Computed values

r2SCAN+U+rVV10 predicts that NiSb₂F₈·6H₂O (P2₁/c) has a μ0M of 0.082 T.
DFT-r2SCAN gives Au₂AgZn (P4/mmm) (at a pressure of 4 GPa) (remark: without LO-TO splitting) a top zone-centre optical mode of 182 cm⁻¹.
DFT-r2SCAN predicts that Sc2S3 (Fddd) (-0.8% uniaxial strain along [001]) has a directional harmonic mean hole mass ⟨1/mh*⟩⁻¹ of 0.449 m_e, a ΔE vs. the undeformed cell of 0.484 meV per atom and a uniaxial stress (+ tensile, − compressive) of -0.919 GPa.
DFT-r2SCAN gives Mn₃NiP₄ (Pm) a calculated energy gap of 0.00 eV.
optB86b-vdW gives PtGeTe (P2₁3) a net magnetization of 0.00 μ_B/atom.
PET-OMAD-S (machine-learned potential) predicts that KLiHgSe2 (I-4m2) has a lowest optical-branch frequency at the BZ center (negative for an imaginary mode) of 55.11 cm⁻¹.
DFT-r2SCAN predicts that β-dizirconium oxide phosphate has a max. polar LO freq. of 1288 cm⁻¹.
DFT-r2SCAN gives Mg5Pd4Pt (P4/mmm) a mass per unit volume of 7.911 g/cc, a mean nearest-neighbor separation of 2.726 Å, a lattice constant a of 3.041 Å, a c lattice constant of 16.85 Å and an average of the 8 shortest interatomic distances from the Pt site of 2.720 Å.
DFT-r2SCAN predicts that Fe3Co4Ge (P4/mmm) has a formation enthalpy of -0.21 eV atom⁻¹.
DFT-HSE06 gives a (111̄)-oriented surface of La₂O₂(O₂) (C2/m) (O termination above O and La, from the bulk band edges) a surface electron affinity (EA) of 0.86 eV.
r2SCAN+rVV10 predicts that AgScTe₂ (P3̄m1) has a max. phonon frequency of 252 cm⁻¹, a highest Γ-point LO phonon wavenumber of 251 cm⁻¹, an average phonon frequency of 110 cm⁻¹, a TD derived from the average phonon frequency of 210 K, a largest gap in the vibrational density of states (VDOS) of 15 cm⁻¹ and a vibrational energy at 0 K of 20.4 meV per atom.
DD-RSH-CAM predicts that N vacancy in zinc-blende GaN (F-43m) has a triple donor level (3+/2+) above Ev of 0.59 eV, a triple donor level (3+/2+) below Ec of 2.83 eV, a double donor level (2+/+) above Ev of 0.75 eV, a double donor level (2+/+) below Ec of 2.67 eV, a donor level (+/0) above Ev of 3.40 eV and a donor level (+/0) below Ec of 0.03 eV.
DFT-PBEsol predicts that CaSr₂Sb₂ (P3̄m1) has a Debye temperature derived from elastic moduli of 186.2 K.
DFT-r2SCAN predicts that ScHfIrPt (F4̄3m) has an avg. Bader charge (Sc) of 1.66 e, an avg. Bader charge (Hf) of 1.81 e, an avg. Bader charge (Ir) of -1.81 e and an avg. Bader charge (Pt) of -1.66 e.
DFT-r2SCAN predicts that ScGeSbO₆ (P4₂nm) has a largest squared electromechanical coupling factor for thickness-shear vibration of 0.1 %, a thin-film piezo coefficient e31f (max.) of 0.15 C m⁻² and a max. energy harvesting FoM of 0.18 GPa.
r2SCAN + SOC gives p-type carriers in Ba₄Zr₃TiO₁₂ (I4mm) a peak relaxation-time-normalized power factor at room temperature of 30 ×10¹⁰ W/(m K² s), a peak relaxation-time-normalized power factor at 600 K of 52 ×10¹⁰ W/(m K² s) and a peak relaxation-time-normalized power factor at 900 K of 58 ×10¹⁰ W/(m K² s).
GW (G0W0 from r2SCAN) gives Sr2NH (P-3m1) a calculated energy gap of 2.51 eV.
DFT-r2SCAN predicts that CoRuIr₆ (P4/mmm) has an average Bader volume of Co of 9.4 Å3, an average Bader volume of Ru of 12.3 Å3 and an average Bader volume of Ir of 14.8 Å3.
DFT-HSE06 gives FrGaHP₃O₁₀ (C2) a calculated smallest direct band-gap energy Eg,dir of 6.81 eV, a calculated energy gap including spin-orbit interaction of 6.75 eV and a calculated lowest direct bandgap including spin-orbit interaction of 6.80 eV.
DFT-r2SCAN gives Pr₃Si₂ (P4/mbm) a reflectance at 450 nm of 42 %, a reflectance at 550 nm of 44 %, a reflectance at 633 nm of 47 % and a reflectance at 650 nm of 48 %.
TM predicts that hexagonal hafnium diboride (uniaxial [112̄0] strain of -3%) has an average volume per atom of 9.5 Å³ per atom. Experimentally, unstrained HfB2 (P6/mmm) has a volume of 9.90 Å³/atom (diffraction).
DFT-r2SCAN gives tellurium (Te) (P3₁21) (uniaxial [0001] strain of -1%) a lowest optical-branch frequency at the BZ center (negative for an imaginary mode) of 81.82 cm⁻¹.
MACE-MPA-0 (machine-learned potential) gives Al3B2P3As2 (R3m) (+1.5% biaxial strain in the (0001) plane) (remark: without LO-TO splitting) a top zone-centre optical mode of 561 cm⁻¹.
r2SCAN + SOC gives n-type carriers in stannite Ag₂CdSnS₄ (remark: The undoped crystal's own electrons and holes change the coefficient by 10 μV/K or more up to 10¹⁸ per cm³ at 900 K, and the second set's often at heavier doping and lower temperature too. Those values hang on the gap, and on giving electrons and holes the same relaxation time. r2SCAN usually makes a gap too narrow. HSE06 gives these bands a gap of 1.31 eV) a peak relaxation-time-normalized power factor at room temperature of 1.4 ×10¹⁰ W/(m K² s), a peak relaxation-time-normalized power factor at 600 K of 3.8 ×10¹⁰ W/(m K² s) and a peak relaxation-time-normalized power factor at 900 K of 7.0 ×10¹⁰ W/(m K² s).